DFT results

## HgxCd1−xTe (x = 0.257) (#216), disordered solid solution
r²SCAN+rVV10 results
average nearest-neighbor distance d(Hg–Te): 2.83 angstrom
average nearest-neighbor distance d(Cd–Te): 2.82 angstrom

## Mn2RhCu (Pmm2)
r2SCAN meta-GGA results
number of 3d electrons per manganese atom in filled states: 5.6
E_F-referenced center of mass of the occupied Mn 3d partial DOS: -3.07 eV
number of 4d electrons per rhodium atom in filled states: 8.5
E_F-referenced center of mass of the occupied Rh 4d partial DOS: -2.40 eV
number of 3d electrons per copper atom in filled states: 9.7
E_F-referenced center of mass of the occupied Cu 3d partial DOS: -2.94 eV

## Ag3PdF7 (Cm)
HSE06 hybrid DFT results
calculated energy band gap: 1.77 eV

## BaYbFe6Pt2Sb24 (R-3), temperature: 300
r2SCAN meta-GGA results
c-axis lattice thermal conductivity at room temperature from the Boltzmann transport equation with r2SCAN: 1.46 W/m·K

## orthorhombic ordered Sn3Te0.5Se0.5 (#47), (1,1) superlattice
rMS-RPBEl results
formation energy per atom: -0.09 eV atom⁻¹

## triclinic Sr2As6O11 (#1), CB electrons
HSE06 with spin–orbit coupling results
600 K Seebeck coefficient when doped to 1e+18 carriers per cubic centimeter: -700 μV K⁻¹
600 K Seebeck coefficient when doped to 1e+19 carriers per cubic centimeter: -502 μV K⁻¹
600 K Seebeck coefficient when doped to 1e+20 carriers per cubic centimeter: -304 μV K⁻¹
600 K Seebeck coefficient when doped to 1e+21 carriers per cubic centimeter: -110 μV K⁻¹

## cubic AgCo4Hf (#216)
r2SCAN meta-GGA results
lightness (L*): 80
CIELAB a*: 4
CIELAB yellow-blue coordinate b*: 4
metric chroma C*_ab: 6

## monoclinic Ti2In2O7 (#12), Ti-site vacancy, at the chemical potential limit most favorable to the defect
r²SCAN with HSE06 band edges results
remark: further charges may be stable
formation energy ΔE_f with the Fermi level at the center of the bandgap: 6.02 eV

## rhombohedral Al4CuLaGe2 (#166)
HSE06 hybrid DFT results
mean atomic volume: 19.9 Å³/atom

## R3m InSe (0001)/P41212 SiO2 (001) heterojunction
r²SCAN+rVV10 with HSE06 band edges results
valence band offset E_v(InSe) − E_v(SiO2): 3.53 eV
conduction band offset E_c(InSe) − E_c(SiO2): -2.90 eV

## a-W76Zn24
r2SCAN meta-GGA results
remark: a learned potential made the glass; some cells are partly ordered
mass per unit volume: 16.3 g/cm3

## tetragonal BaSi2P2 (#105), p-type carriers
r²SCAN with spin–orbit coupling results
remark: The undoped crystal's own electrons and holes change the coefficient by 10 μV/K or more up to 10¹⁸ per cm³ at 900 K, and the second set's often at heavier doping and lower temperature too. Those values hang on the gap, and on giving electrons and holes the same relaxation time. r2SCAN usually makes a gap too narrow. HSE06 gives these bands a gap of 1.33 eV
300 K Seebeck coefficient when doped to 1e+18 carriers per cubic centimeter: 350 μV K⁻¹
300 K Seebeck coefficient when doped to 1e+19 carriers per cubic centimeter: 166 μV K⁻¹
300 K Seebeck coefficient when doped to 1e+20 carriers per cubic centimeter: 50 μV K⁻¹

## orthorhombic MnRhO5Se (#33)
r²SCAN+U+rVV10 results
calculated energy band gap: 0.43 eV

## tetragonal CuPb2O4 (#139)
r2SCAN meta-GGA results
remark: doubtful: two programs disagree under PBEsol
length of lattice vector c: 12.24 angstrom

## LaMg2InGa (I4mm)
r2SCAN meta-GGA results
number of 5p electrons per indium atom in filled states: 2.9
E_F-referenced center of mass of the occupied In 5p partial DOS: -1.97 eV
number of 4s electrons per gallium atom in filled states: 1.3
E_F-referenced center of mass of the occupied Ga 4s partial DOS: -6.41 eV
number of 4p electrons per gallium atom in filled states: 3.0
E_F-referenced center of mass of the occupied Ga 4p partial DOS: -1.93 eV

## tetragonal CuRhHf2 (#123)
r2SCAN meta-GGA results
reflectivity at 450 nm: 40 %
reflectivity at 550 nm: 49 %
reflectivity at 633 nm: 59 %
reflectivity at 650 nm: 60 %

## monoclinic YC (#8)
r2SCAN meta-GGA results
total magnetic moment per atom: 0.04 μ_B/atom

## triclinic Ag2BaSiSeS3 (#1)
r²SCAN with spin–orbit coupling results
ratio of electrical conductivity to relaxation time along the highest-conductivity axis at 600 K without doping: 2.2e-05 ×10¹⁸ per Ω m s
ratio of electrical conductivity to relaxation time along the highest-conductivity axis at 900 K without doping: 0.0021 ×10¹⁸ per Ω m s
σ_2/τ (undoped, 600 K): 1.8e-05 ×10¹⁸ per Ω m s
σ_2/τ (undoped, 900 K): 0.0017 ×10¹⁸ per Ω m s
undoped electrical conductivity over relaxation time along the third principal axis at 600 K: 1.1e-05 ×10¹⁸ per Ω m s
undoped electrical conductivity over relaxation time along the third principal axis at 900 K: 0.0011 ×10¹⁸ per Ω m s

## monoclinic Pt2BaP3 (#14), p-type carriers
r²SCAN with spin–orbit coupling results
remark: The undoped crystal's own electrons and holes change the coefficient by 10 μV/K or more up to 10¹⁸ per cm³ at 300 K, up to 10²⁰ at 600 K and up to 10²⁰ at 900 K, and the second set's often at heavier doping and lower temperature too. Those values hang on the gap, and on giving electrons and holes the same relaxation time. r2SCAN usually makes a gap too narrow. HSE06 gives these bands a gap of 0.46 eV
maximum S²σ/τ at room temperature for abs(S) ≥ 100 μV/K: 9.5 ×10¹⁰ W/(m K² s)

## Ba2ScO3F (P4/nmm), -1.6% uniaxial strain along [001]
HSE06 hybrid DFT results
remark: without LO-TO splitting
maximum zone-center phonon frequency (no LO-TO splitting): 614 cm^-1

## L12 Pt3Mn, (110) in-plane biaxial strain of +1.6%, no out-of-plane cell relaxation
r²SCAN+rVV10 results
total magnetic moment per atom: 1.17 μ_B/atom
expt.: Pt3Mn (Pm-3m): net moment = 1.01 μB/atom (give or take 0.08, on a bulk sample)

## orthorhombic NiTi3O (010) surface (#63), NM calculation
DFT (PBEsol) results
surface energy per unit area: 2.02 J/m^2

## monoclinic Ga3In3Sc2N8 (#8), neutral N-site vacancy (site 1 of 8), 32-atom host supercell, chemical potentials taken from the elemental phases
r²SCAN+D3(BJ) results
remark: doubtful: it includes the strain energy of another functional's geometry
energy of formation: 2.70 eV

## monoclinic HgTlCsSe2 (#13)
r²SCAN+rVV10 results
electric field gradient V_zz at Cs: -2.81 ×10²¹ V/m²
EFG asymmetry (Cs): 0.93
modulus of the cesium nuclear quadrupole coupling e²Qq/h: 0.233 MHz
highest nuclear quadrupole resonance frequency of cesium: 0.045 MHz
electric field gradient V_zz at Tl: 25.6 ×10²¹ V/m²
EFG asymmetry (Tl): 0.41

## monoclinic Pt2Y5Ge5 (#12)
r2SCAN meta-GGA results
optical dielectric constant (real part, 633 nm): 0.91
ε_2 at 633 nm: 16

## monoclinic NpPb2Na3Se6 (#12)
r²SCAN+rVV10 results
d_NN(Np–Se): 2.82 angstrom
d_NN(Na–Se): 2.97 angstrom
d_NN(Pb–Se): 2.99 angstrom

## tetragonal BiPd2La2 (100) surface (#127), terminated by half a plane of Bi over Pd
r²SCAN+rVV10 results
surface energy per unit area: 1.18 J/m^2

## hexagonal Nb2Rb3Br9 (#194)
r²SCAN+rVV10 results
formation energy per atom: -1.50 eV atom⁻¹

## chalcopyrite ZnSiN2
WC results
remark: doubtful: it includes the strain energy of another functional's geometry
formation energy per atom: -0.86 eV atom⁻¹

## cubic Ca2P (#225)
r²SCAN+rVV10 results
calculated energy band gap: 0.00 eV

## tetragonal Pt2Sc2Sr (#139)
r2SCAN meta-GGA results
electric field gradient V_zz at Sr: 3.01 ×10²¹ V/m²
EFG asymmetry (Sr): 0.00
modulus of the strontium nuclear quadrupole coupling e²Qq/h: 22.2 MHz
highest nuclear quadrupole resonance frequency of strontium: 3.70 MHz
electric field gradient V_zz at Sc: 2.48 ×10²¹ V/m²
EFG asymmetry (Sc): 0.00

## cubic WRbCs2F6 (#225)
r²SCAN+U results
electric field gradient V_zz at Cs: 0.00 ×10²¹ V/m²
electric field gradient V_zz at Rb: 0.00 ×10²¹ V/m²
electric field gradient V_zz at W: 0.00 ×10²¹ V/m²
electric field gradient V_zz at F: 6.68 ×10²¹ V/m²
EFG asymmetry (F): 0.00